How well do first-principles methods describe alpha-Ti (P63/mmc)?

### C44
| source | value | notes |
|---|---|---|
| rVV10 | 43.2 GPa | calculated |
| EAM (force field) | 36.61 GPa | calculated |
| GFN1-xTB (tight binding) | 46.85 GPa | calculated |
| vdW-DF2 | 38.5 GPa | calculated |
| DFT (PBE) | 43.24 GPa | calculated |
| DFT (PBEsol) | 41.76 GPa | calculated |
| DFT (LDA) | 33.39 GPa | calculated |
| hybrid DFT (HSE06) | 74 GPa | calculated |
| AM05 | 42.5 GPa | calculated |
| rev-vdW-DF2 | 38.65 GPa | calculated |
| BLYP | 37.9 GPa | calculated |
| DFT (r2SCAN) | 51.97 GPa | calculated |
| RPBE | 45.5 GPa | calculated |
| PET-OMAD-S (machine-learned potential) | 41.94 GPa | calculated |
| measured | 46.7 GPa | hexagonal, single crystal, 293 K |
| measured | 46.5 GPa | α (hcp), single crystal, 298 K |

### Entropy at 300 K
| source | value | notes |
|---|---|---|
| DFT (r2SCAN) | 30.62 J/(K mol Ti) | calculated |
| PET-OMAD-S (machine-learned potential) | 30.18 J/(K mol Ti) | calculated |
| DFT (PBEsol) | 31.73 J/(K mol Ti) | calculated |
| measured | 30.7 J/(mol K) | standard entropy, hexagonal, 298 K |
| measured | 30.759 J/(mol K) | standard entropy, α, 298.15 K |
| measured | 7.24 cal/(mol K) | standard entropy, α, 298 K |
| measured | 30.63 J/(mol K) | standard entropy, 298.15 K |

### Thermal expansion at 300 K
| source | value | notes |
|---|---|---|
| PET-OMAD-S (machine-learned potential) | 3.933 10⁻⁶/K | calculated |
| DFT (r2SCAN) | 7.3 10⁻⁶/K | calculated |
| r2SCAN, quasi-harmonic to first order | 7.5 10⁻⁶/K | calculated |
| DFT (PBEsol) | 7.442 10⁻⁶/K | calculated |
| measured | 8.35 10⁻⁶/K | 293 to 373 K |

### Electron-phonon coupling
| source | value | notes |
|---|---|---|
| linear response in r2SCAN | 0.56 | calculated |
| DFT (r2SCAN) | 0.56 | calculated |
| DFT (PBEsol) | 0.637 | calculated |
| measured | 0.38 | empirical, from tunnelling, Tc and specific heat |

### Longitudinal speed of sound
| source | value | notes |
|---|---|---|
| revPBE | 6.18 km/s | calculated |
| vdW-DF-cx | 6.2 km/s | calculated |
| DFT (PBE) | 6.128 km/s | calculated |
| optB88-vdW | 6.097 km/s | calculated |
| vdW-DF3-opt2 | 6.17 km/s | calculated |
| DFT (PBEsol) | 6.123 km/s | calculated |
| SCAN | 6.41 km/s | calculated |
| PET-MAD-S 1.6 (machine-learned potential) | 5.462 km/s | calculated |
| r2SCAN+rVV10 | 6.43 km/s | calculated |
| PET-OMat-S (machine-learned potential) | 6.407 km/s | calculated |
| BLYP | 6.02 km/s | calculated |
| DFT (r2SCAN) | 6.394 km/s | calculated |
| DFT (LDA) | 6.13 km/s | calculated |
| spline MEAM (force field) | 6.224 km/s | calculated |
| measured | 6000 m/s, or 6 km/s | mean value |
| measured | 6.1 km/s | isotropic |
| measured | 6070 m/s, or 6.07 km/s | 298 K |
| measured | 6130 m/s, or 6.13 km/s | 293 K |

### Grüneisen parameter at 300 K
| source | value | notes |
|---|---|---|
| DFT (PBEsol) | 1.102 | calculated |
| PET-OMAD-S (machine-learned potential) | 0.554 | calculated |
| r2SCAN, quasi-harmonic to first order | 1.15 | calculated |
| DFT (r2SCAN) | 1.099 | calculated |
| measured | 1.09 | zero-pressure value |
| measured | 1.18 | - |
| measured | 1.2 | - |

### Lattice constant a
| source | value | notes |
|---|---|---|
| revPBE+D3 | 2.861 Å | calculated |
| DFT (PBE) | 2.938 Å | calculated |
| BEEF-vdW | 2.934 Å | calculated |
| DFT (PBEsol) | 2.9 Å | calculated |
| B3LYP | 2.939 Å | calculated |
| DFT (LDA) | 2.861 Å | calculated |
| hybrid DFT (HSE06) | 2.927 Å | calculated |
| SCAN | 2.928 Å | calculated |
| r2SCANh | 2.93 Å | calculated |
| PBE0 | 2.925 Å | calculated |
| BLYP | 2.962 Å | calculated |
| vdW-DF-cx | 2.903 Å | calculated |
| RPBE | 2.967 Å | calculated |
| DFT (r2SCAN) | 2.936 Å | calculated |
| measured | 2.95 Å | α, hP2, 298 K |
| measured | 2.95 Å | - |
| measured | 2.95 Å | α, hcp |
| measured | 2.951 Å | polycrystal, X-ray diffraction |

### Shear modulus
| source | value | notes |
|---|---|---|
| vdW-DF3-opt2 | 46.4 GPa | calculated |
| DFT (r2SCAN) | 53.6 GPa | calculated |
| AM05 | 41.94 GPa | calculated |
| r2SCAN0 | 87.1 GPa | calculated |
| BLYP | 42.3 GPa | calculated |
| MS2 | 61 GPa | calculated |
| DFT (PBE) | 45.56 GPa | calculated |
| r2SCAN+D3 | 54.5 GPa | calculated |
| DFT (LDA) | 37.99 GPa | calculated |
| r2SCAN+rVV10 | 54.1 GPa | calculated |
| SevenNet-l3i5 (machine-learned potential) | 17.01 GPa | calculated |
| DFT (PBEsol) | 45.07 GPa | calculated |
| PBE0 | 84.8 GPa | calculated |
| hybrid DFT (HSE06) | 73.3 GPa | calculated |
| measured | 45 GPa | - |
| measured | 44.8 GPa | 99.0% Ti |
| measured | 43 GPa | α hcp |

### Transverse speed of sound
| source | value | notes |
|---|---|---|
| optB88-vdW | 3.03 km/s | calculated |
| DFT (PBEsol) | 3.072 km/s | calculated |
| r2SCAN+D3 | 3.41 km/s | calculated |
| AM05 | 2.984 km/s | calculated |
| GFN1-xTB (tight binding) | 3.587 km/s | calculated |
| EAM (force field) | 2.916 km/s | calculated |
| DFT (LDA) | 2.98 km/s | calculated |
| r2SCAN+D4 | 3.41 km/s | calculated |
| revTPSS | 3.34 km/s | calculated |
| LAK | 3.67 km/s | calculated |
| DFT (r2SCAN) | 3.392 km/s | calculated |
| PET-MAD-S 1.6 (machine-learned potential) | 2.507 km/s | calculated |
| DFT (PBE) | 3.14 km/s | calculated |
| RPBE | 3.29 km/s | calculated |
| measured | 3.12 km/s | - |
| measured | 3.125 km/s | polycrystal, 295 K |
| measured | 3182 m/s, or 3.182 km/s | 293 K |
| measured | 3.1 km/s | isotropic |

### Cohesive energy
| source | value | notes |
|---|---|---|
| DFT (PBE) | 5.28 eV/atom | calculated |
| DFT (r2SCAN) | 4.67 eV/atom | calculated |
| r2SCAN+rVV10 | 4.9 eV/atom | calculated |
| measured | 4.85 eV per atom | α (hcp) |
| measured | 473 kJ/mol, or 4.9 eV per atom | 298 K |
| measured | 112 kcal/mol, or 4.86 eV per atom | 298 K |
| measured | 469.9 kJ/mol, or 4.87 eV per atom | - |